Calculated properties

We ran r²SCAN on Y2MnRu3 (space group R-3m, #166) and found that its net magnetization is 0.40 μ_B/atom.
When C10H6Cl4CuF2N2 (space group P-1, #2) is calculated with r2SCAN+rVV10, the net magnetization is 0.00 μ_B/atom.
When AgGeSiTe4 (space group P2/c, #13) is calculated with r2SCAN+rVV10, the net magnetization is 0.00 μ_B/atom.
We ran r²SCAN on BaSrAuO3 (space group C2/m, #12) and found that its net magnetization is 0.00 μ_B/atom.
When BaLa4Si3O13 (space group P-6, #174) is calculated with r²SCAN, the net magnetization is 0.00 μ_B/atom.
We ran r²SCAN on CaPaV2O8 (space group I-4m2) and found that its net magnetization is 0.08 μ_B/atom.
We ran r²SCAN on Mg2TiCo5B2 (space group P4/mbm, #127) and found that its net magnetization is 0.00 μ_B/atom.
When LuBiCl6 (space group R-3, #148) is calculated with r2SCAN+rVV10, the net magnetization is 0.00 μ_B/atom.
When silver titanate (space group C2/c, #15) is calculated with HSE06, the net magnetization is 0.00 μ_B/atom.
We ran LDA on La4Cu6MnS10 (space group P-1) (remark: in its own antiferromagnetic order) and found that its net magnetization is 0.00 μ_B/atom.
We ran HSE06 on C10H14N4NiO10 (space group P-1) and found that its net magnetization is 0.05 μ_B/atom.
We ran r²SCAN on La3Si4 (space group Immm) and found that its net magnetization is 0.09 μ_B/atom.
We ran r²SCAN on Ba2LaReO6 (space group P-1, #2) (remark: the magnetic order is undecided) and found that its net magnetization is 0.00 μ_B/atom.
When Na4ZnCr3O8 (space group R-3m) is calculated with r2SCAN+U, the net magnetization is 0.50 μ_B/atom.
When the (001) surface plane of CoNi2 (space group Immm, #71) (11.0 Å film) is calculated with PBEsol, the net magnetization is 1.02 μ_B/atom.
When cubic perovskite AgNiF3 is calculated with HSE06, the net magnetization is 0.00 μ_B/atom.
We ran rev-vdW-DF2 on Pr2Ga2I (space group P6_3/mmc, #194) (remark: 4f moments left out) and found that its net magnetization is 0.00 μ_B/atom.
We ran r²SCAN on Ti3TaO (space group Pm-3m, #221) and found that its net magnetization is 0.00 μ_B/atom.
When Mn2Rh3Sb (space group P-3m1, #164) is calculated with r²SCAN, the net magnetization is 1.67 μ_B/atom.
When RbV5Se8 (space group C2/m) is calculated with r²SCAN, the net magnetization is 0.71 μ_B/atom.
When CrP2Se6 (space group R3) is calculated with r2SCAN+rVV10, the net magnetization is 0.22 μ_B/atom.
When Cs2NaRuOF5 (space group I4mm, #107) is calculated with r²SCAN, the net magnetization is 0.00 μ_B/atom.
We ran HSE06 on the (110) surface plane of CoAu5 (space group P4/mmm, #123) (8.1 Å film) (remark: doubtful: the cells may be in different spin or electronic states, so their differences needn't come from the stated change) and found that its net magnetization is 0.34 μ_B/atom.
Experiment gives Ni0.5Mn0.5Al (alloy, Pm-3m) a saturation moment per atom of 0.385 μB (4 K, vibrating sample magnetometry). We ran LDA on MnNiAl2 (space group P4/mmm, #123) and found that its net magnetization is 0.54 μ_B/atom.